Values from experiment

composition & method & volume of the conventional unit cell [Å³] \\
\hline
AgInSe2 (chalcopyrite, I-42d, Z = 4, x-ray diffraction) & experiment & 435.4 \\
Ce2O3 (trigonal A-type sesquioxide, P-3m1, Z = 1, 2 K, neutron powder diffraction) & experiment & 78.97 \\
Mn4N (Pm-3m, 5 atoms per cell, diffraction) & experiment & 57.83 \\
Dy3Al5O12 (garnet, Ia-3d, 160 atoms per cell) & experiment & 1754 \\
C3H7O2N (P212121, Z = 4, 295 K, diffraction) & experiment & 431.2 \\
K3Bi (hexagonal, P63/mmc, Z = 2) & experiment & 363.5 \\
Na2RuO3 (C2/c, 48 atoms per cell, diffraction) & experiment & 542.3 \\
Na2Se (antifluorite, Fm-3m, Z = 4) & experiment & 315.7 \\